Calculated properties

Compound; Space group; System; Functional; Remark; Result; observed
rhombohedral Y2GaTe(11-20); R-3m; film thickness 10.1 Å; DFT-PBEsol; -; surface formation energy 1.13 J m⁻²; -
trigonal RbCdBiBr6; P312; -; TM; -; calculated direct band gap 3.643 eV; -
Sc2AlTi2N3; P63/mmc; -; DFT-r2SCAN; -; K_0 181 GPa; -
orthorhombic YAuSe2; Ama2; -; DFT-r2SCAN; -; "E_above_hull 88 meV atom⁻¹; cohesive energy 4.47 eV per atom; density ρ 7.71 g/cm³; formation energy per atom including spin-orbit coupling -1.312 eV per atom"; -
B1 rubidium bromide; -; -; rVV10; -; a 6.861 Å; a = 6.87 Å (NaCl structure)
NaTl3(SeO3)2; P-3m1; -; DFT-r2SCAN; -; average volume per atom 18.8 Å3/atom; -
cubic LiAlGe; F-43m; magnesium substituting for lithium, optimal growth conditions for forming the defect; r2SCAN with HSE06 band edges; -; formation energy (E_F = E_g/2) 0.43 eV; -
tetragonal CePd2Si2; I4/mmm; -; DFT-r2SCAN; -; E_f -0.94 eV per atom; -
tetragonal YScRuIn; P4mm; -; DFT-r2SCAN; -; ρλ along the worst axis 21.1 ×10⁻¹⁶ Ω m²; -
orthorhombic LaYIn2; Pmmm; -; DFT-r2SCAN; -; "La 5d orbital occupancy per atom 2.2; E_F-referenced center of mass of the occupied La 5d partial DOS -1.76 eV; La 4f orbital occupancy per atom 0.1; E_F-referenced center of mass of the occupied La 4f partial DOS -1.05 eV; Y 4d orbital occupancy per atom 2.0; E_F-referenced center of mass of the occupied Y 4d partial DOS -1.95 eV"; -
tetragonal V3Cr2Fe; P4/mmm; -; DFT-r2SCAN; -; "ε_2 at 0.5 eV excluding the intraband (Drude) term 40; ε_2 at 0.75 eV excluding the intraband (Drude) term 37; ε_2 at 1 eV excluding the intraband (Drude) term 35; ε_2 at 1.25 eV excluding the intraband (Drude) term 29; ε_2 at 1.5 eV excluding the intraband (Drude) term 26; ε_2 at 2 eV excluding the intraband (Drude) term 25"; -
tetragonal Mg4GaSn; P4/mmm; -; DFT-PBEsol; -; ρ(300 K) 15.1 μΩ·cm; -
monoclinic Hg2ZnSe3; Cc; selenium vacancy, Wyck. 4a, frac. coords. 0.15 0.09 0.39; DFT-HSE06; further charges may be stable; "(2+/+) double donor level above the valence band 0.56 eV; (2+/+) double donor level below the conduction band 0.01 eV; (+/0) donor level above the valence band 0.57 eV; (+/0) donor level below the conduction band 0.00 eV"; -
BaSrCa2Te4; P2/m; -; r2SCAN+rVV10; -; "largest phonon frequency in the Brillouin zone 213 cm-1; highest Γ-point LO phonon wavenumber 213 cm-1; average phonon frequency ⟨ω⟩ 107 cm-1; Debye temperature from the first moment of the phonon density of states 205 K; width of the widest forbidden frequency range between phonon bands 0 cm-1; ZPE 19.8 meV atom⁻¹"; -
L12 NbCo3; -; -; DFT-r2SCAN; -; nearest-neighbour Nb–Co distance 2.56 Å; -
rhombohedral RbBaBr3; R3c; -; r2SCAN+rVV10; -; average volume per atom 43.5 Å3/atom; -
monoclinic C14H10O6U; C2/m; -; r2SCAN+rVV10; without LO-TO splitting; highest optical phonon frequency at Γ 3208 cm-1; -
tetragonal La6SnSb; P4/mmm; -; DFT-r2SCAN; -; "Sn 5p orbital occupancy per atom 2.9; E_F-referenced center of mass of the occupied Sn 5p partial DOS -1.80 eV; Sb 5s orbital occupancy per atom 1.5; E_F-referenced center of mass of the occupied Sb 5s partial DOS -9.43 eV; Sb 5p orbital occupancy per atom 3.6; E_F-referenced center of mass of the occupied Sb 5p partial DOS -2.82 eV"; -
monoclinic C11H7BF9N3; P21; -; r2SCAN+rVV10; -; "electron effective mass m_e* at 11° to [101] 20 mₑ; electron effective mass along b 21 mₑ; electron effective mass m_e* at 5° to [10−1] 35 mₑ"; -
RbCl2F; P4/mmm; -; B3LYP; without LO-TO splitting; highest optical phonon frequency at Γ 465 cm-1; -
monoclinic Mn2TiS4; Cm; -; DFT-r2SCAN; -; "elastic stiffness C11 95.7 GPa; elastic stiffness C12 31.1 GPa; elastic stiffness C13 38.3 GPa; elastic stiffness C22 133 GPa; elastic stiffness C23 32.4 GPa; elastic stiffness C33 104 GPa"; -
ZrIn3; I4/mmm; -; DFT-r2SCAN; -; "intraband plasma frequency 4.12 eV; r.m.s. Fermi speed 7.19 ×10⁵ m/s; ρ_0λ product 22.5 ×10⁻¹⁶ Ω m²; lowest plasma frequency ω_p 2.95 eV; maximum plasma energy ħω_p 4.60 eV; resistivity × MFP along the best axis 18.4 ×10⁻¹⁶ Ω m²"; -
Ga(NH2)F2; Pnma; -; vdW-DF3-opt2; -; "density ρ 3.45 g/cm³; energy relative to the most stable decomposition products 10 meV atom⁻¹"; -
InGa7N8; Cm; O on N's site, site 2a at 0.27 0 0.67, in equilibrium with the phases into which the crystal would decompose; r2SCAN with HSE06 band edges; further charges may be stable; "defect formation energy at the valence band maximum (q = +1) -1.14 eV; defect formation energy at the valence band maximum (q = 0) 1.53 eV"; -
orthorhombic BaCuScS3; Cmcm; antisite copper on the scandium sublattice, optimal growth conditions for forming the defect; r2SCAN with HSE06 band edges; -; "defect formation energy at the valence band maximum (q = -1) 1.74 eV; defect formation energy at the valence band maximum (q = -2) 2.50 eV"; -
orthorhombic SrCuScSe2S; Cmcm; positive charge carriers (holes); r2SCAN with spin–orbit coupling; The undoped crystal's own electrons and holes change the coefficient by 10 μV/K or more up to 10¹⁸ per cm³ at 900 K, and the second set's often at heavier doping and lower temperature too. Those values hang on the gap, and on giving electrons and holes the same relaxation time. r2SCAN usually makes a gap too narrow. HSE06 gives these bands a gap of 1.57 eV; "thermoelectric power (TEP) at 900 K with doping of 1e+18 per cubic centimetre 546 μV/K; thermoelectric power (TEP) at 900 K with doping of 1e+19 per cubic centimetre 455 μV/K; thermoelectric power (TEP) at 900 K with doping of 1e+20 per cubic centimetre 271 μV/K; thermoelectric power (TEP) at 900 K with doping of 1e+21 per cubic centimetre 130 μV/K"; -
α-tin; Fd-3m; +1% isotropic strain within the (111) plane; DFT-r2SCAN; -; "electronic density of states near the Fermi level (within about 0.2 eV) 0.039 states/eV per atom; strain energy per atom 2.009 meV atom⁻¹; mean biaxial stress (tension positive) 0.882 GPa"; -
delafossite CuAlO2; R-3m; +1.6% uniaxial strain along [11-20], other dimensions held; DFT-PBEsol; -; "minimum optical phonon frequency ω_min at the Γ point (imaginary modes negative) 155.2 cm-1; direction-averaged optical dielectric constant 5.684; long-wavelength refractive index n_∞ averaged over polarisation directions 2.384"; unstrained CuAlO2 (R-3m): electronic permittivity = 3.6 (single crystal, along c, refractive index from interference fringes)
NaCaLaBr6; P3; -; DFT-PBEsol; -; "minimum optical phonon frequency ω_min at the Γ point (imaginary modes negative) 46.73 cm-1; direction-averaged optical dielectric constant 4.283; long-wavelength refractive index n_∞ averaged over polarisation directions 2.070; birefringence n_∥ − n_⊥ relative to the optic axis 0.046"; -
rhombohedral indium(III) chloride; R-3; pressurized to 3 GPa; rVV10; without LO-TO splitting; highest optical phonon frequency at Γ 289 cm-1; -
tetragonal Nb2Co2GaSb; I-42d; -; DFT-r2SCAN; -; m_e* 0.61 mₑ; -
monoclinic Li3In3CrCl8; C2/m; -; r2SCAN+U; -; "nearest-neighbour Cr–Cl distance 2.43 Å; nearest-neighbour Li–Cl distance 2.56 Å; nearest-neighbour In–Cl distance 3.12 Å"; -